Simulation summary

r2SCAN+rVV10 gives chalcopyrite AgInTe$_{2}$(001) with a hexagonal BN(0001) overlayer an ideal work of separation (W$_{sep}$) of 0.156 J/m², a closest atomic contact across the interface of 3.51 Å and an interface dipole Δ of -0.133 eV.

r2SCAN predicts that GaIn$_{2}$Au$_{6}$ [P$\bar{3}$m1] has a reflection dip wavelength λ$_{dip}$ of 540 nm and a dip reflectance of 53 %.

r2SCAN predicts that tetragonal tungsten silicide(101) surface (remark: on (101), C next to W, O to Si) has an energy barrier for CO$_{2}$ dissociation from the molecularly adsorbed state (r²SCAN) of 0.74 eV and a r2SCAN final-state (FS) energy of CO$_{2}$ split into neighbouring adsorbates of -0.22 eV.

TASK gives Pt$_{2}$MgBaO$_{6}$ [Amm2] (remark: doubtful) a m$_{e}$* of 2.08 m0.

r2SCAN predicts that PdIrNb$_{14}$ [Cmmm] has a Nb-4d N(E$_{F}$) per eV per Nb atom of 0.84, an Ir-5d N(E$_{F}$) per eV per Ir atom of 0.38 and a Pd-4d N(E$_{F}$) per eV per Pd atom of 0.41.

r2SCAN predicts that Pd$_{5}$MgYAs$_{2}$ [P4/mmm] has a stiffness matrix element C$_{11}$ of 190 GPa, a stiffness matrix element C$_{12}$ of 66.7 GPa, a stiffness matrix element C$_{13}$ of 122 GPa, a stiffness matrix element C$_{33}$ of 174 GPa, a stiffness matrix element C$_{44}$ of 35.0 GPa and a stiffness matrix element C$_{66}$ of 33.1 GPa.

Boltzmann equation in PET-OMat, on a structure that the potential relaxed and DFT didn't gives copper(II) oxide (CuO) [P4$_{2}$/m] (temperature: 300, grain: 50) (remark: without scattering by spins) an average phonon thermal conductivity at 300 K from Boltzmann transport with an ML potential of 9.38 W/(m K), a lattice thermal conductivity along the most conductive direction at 300 K from the Boltzmann transport equation with a machine-learned potential of 9.45 W/(m K), a smallest principal value of the MLIP-based BTE lattice thermal conductivity tensor at 300 K of 9.25 W/(m K), a κ$_{L}$ anisotropy (max/min) at 300 K from the phonon BTE with an ML potential of 1.02, a directionally averaged lattice thermal conductivity κ$_{L}$ of the isotopically pure crystal at 300 K from the phonon BTE with an ML potential of 9.49 W/(m K) and a κ$_{ph}$(300 K) along a from Boltzmann transport with a machine-learned force field of 9.45 W/(m K). Experimentally, CuO (C2/c) has a thermal conductivity of 13.5 W/(m K) (298 K) and a thermal conductivity of 17.7 W/(m K) (ceramic, 311 K, bulk density 6.76 g/cm3).

r2SCAN+rVV10 predicts that aluminium arsenite (AlAsO$_{3}$) [Pnma] has a ΔE$_{f}$ of -2.1 eV atom⁻¹.

r2SCAN predicts that Cr$_{2}$CuO$_{6}$ [P$\bar{1}$] has an energy above hull (E$_{hull}$) of 72 meV/atom, a crystal binding energy relative to isolated atoms of 4.72 eV atom⁻¹ and a density of 4.00 g/cm^3.

HSE06 predicts that α-cobalt(II) metavanadate [C2/m] has a maximum absolute site-projected moment within Co spheres of 2.59 μB. In the lab, it shows an ordered moment of 4.77 μB (for Co, 4 K, neutron powder diffraction).

r2SCAN gives the (10-10) surface of Cu5Si [P-62m] (15.2 Å film) an average nearest-neighbor distance ⟨d$_{NN}$⟩ of 2.459 Å, a geometric slab thickness excluding atomic radii of 13.78 Å and a shortest interatomic distance of 2.376 Å.

PET-MAD-S 1.6 (machine-learned potential) predicts that Ba3Sr5Pb16 [Pm] has a bulk modulus B$_{0}$ of 26 GPa.